{"compound": "Sr2RhAu3Ga4", "space_group": "P-4m2", "method": "r²SCAN", "C11 [GPa]": 107, "C12 [GPa]": 48.9, "C13 [GPa]": 78.9, "C33 [GPa]": 109, "C44 [GPa]": 38.4, "C66 [GPa]": 2.6}
{"compound": "TiPtSi", "space_group": "Pnma", "method": "r2SCAN + SOC", "remark": "The undoped crystal's own electrons and holes change the coefficient by 10 μV/K or more up to 10²¹ per cm³ at 300 K, up to 10²¹ at 600 K and up to 10²¹ at 900 K, and the second set's often at heavier doping and lower temperature too. Those values hang on the overlap, and on giving electrons and holes the same relaxation time. HSE06 gives these bands no gap", "electrical conductivity per relaxation time σ/τ of the undoped material at room temperature [×10¹⁸ per Ω m s]": 20, "electrical conductivity per relaxation time σ/τ of the undoped material at 600 K [×10¹⁸ per Ω m s]": 27, "electrical conductivity per relaxation time σ/τ of the undoped material at 900 K [×10¹⁸ per Ω m s]": 34}
{"compound": "gallium(II) sulfide", "space_group": "C2/m", "method": "r2SCAN+rVV10", "phonon contribution to the Helmholtz free energy (T = 50 K) [meV/atom]": 40, "phonon contribution to the Helmholtz free energy (T = 100 K) [meV/atom]": 37, "phonon contribution to the Helmholtz free energy (T = 200 K) [meV/atom]": 22, "phonon contribution to the Helmholtz free energy (T = 298 K) [meV/atom]": -3, "phonon contribution to the Helmholtz free energy (T = 600 K) [meV/atom]": -121, "phonon contribution to the Helmholtz free energy (T = 1000 K) [meV/atom]": -337}
{"compound": "KH", "space_group": "Fm-3m", "system": "electrons", "method": "HSE06 + SOC", "thermopower S with 1e+18 carriers/cm³ at room temperature [μV K⁻¹]": -536, "thermopower S with 1e+19 carriers/cm³ at room temperature [μV K⁻¹]": -339, "thermopower S with 1e+20 carriers/cm³ at room temperature [μV K⁻¹]": -156, "thermopower S with 1e+21 carriers/cm³ at room temperature [μV K⁻¹]": -42}
{"compound": "tricadmium silicate", "space_group": "P4/nmm", "method": "r²SCAN", "highest polar LO phonon frequency [cm^-1]": 1012}
{"compound": "strontium fluorovanadate", "space_group": "P6_3/m", "system": "point defect Vac_F, Δμ at the growth limit of lowest defect ΔH_f", "method": "r2SCAN with HSE06 band edges", "remark": "further charges may be stable", "formation energy (charge +1, Fermi level at VBM) [eV]": -3.90, "formation energy (charge 0, Fermi level at VBM) [eV]": 0.79}
{"compound": "Ni2Pt3Cu", "space_group": "P4/mmm", "method": "r²SCAN", "plasma energy ħω_p [eV]": 6.42, "root-mean-square Fermi velocity [×10⁵ m/s]": 5.11, "ρλ [×10⁻¹⁶ Ω m²]": 7.61, "minimum plasma frequency [eV]": 5.80, "maximum plasma energy ħω_p [eV]": 6.71, "ρλ product along the best axis [×10⁻¹⁶ Ω m²]": 6.86}
{"compound": "Sr2TeSe5", "space_group": "P2_12_12", "method": "r2SCAN+rVV10", "m_e* [m₀]": 0.45}
{"compound": "CuInTiSe2S", "space_group": "Cmcm", "method": "r²SCAN", "Cu 3d partial density of states at the Fermi level per eV per Cu atom": 0.012, "In 5s partial density of states at the Fermi level per eV per In atom": 0.020, "In 5p partial density of states at the Fermi level per eV per In atom": 0.005, "Ti 3d partial density of states at the Fermi level per eV per Ti atom": 0.21, "Se 4p partial density of states at the Fermi level per eV per Se atom": 0.024, "S 3p partial density of states at the Fermi level per eV per S atom": 0.016}
{"compound": "In7RhGeO8", "space_group": "F-43m", "method": "r²SCAN", "highest polar LO phonon frequency [cm^-1]": 672}
{"compound": "HgGa4P4Se (11-20) surface", "space_group": "R3m", "system": "5.8-Å-thick slab", "method": "HSE", "surface ionization potential (IP) [eV]": 5.9}
{"compound": "Ni8Ge2B3", "space_group": "Pmmn", "method": "r²SCAN", "average QTAIM charge of Ni [e]": 0.07, "average QTAIM charge of Ge [e]": 0.06, "average QTAIM charge of B [e]": -0.23}
{"compound": "Heusler TiCo2Ge", "method": "PBEsol+DMFT", "maximum dynamically screened moment of a d shell in the paramagnetic state [μB]": 0.508, "instantaneous d-shell moment (maximum over sites) [μB]": 1.437, "m*/m_band": 1.928}
{"compound": "GeSi2O6", "space_group": "P32", "method": "r2SCAN, of the electrons alone, at long wavelengths", "Δn": 0.013, "index of refraction": 1.597}
{"compound": "CuBSe2", "space_group": "Pna2_1", "system": "at T = 300 K", "method": "r²SCAN", "median MFP of heat-carrying phonons [nm]": 160, "median group velocity of heat-carrying phonons [km/s]": 2.8, "median τ_ph (heat carriers) [ps]": 47}
{"compound": "copper pyrophosphate", "space_group": "P2_1/c", "method": "r²SCAN", "average volume per atom [Å³/atom]": 11, "experimental value": "Cu2P2O7 (C2/m): volume 10.91 Å³/atom (diffraction)"}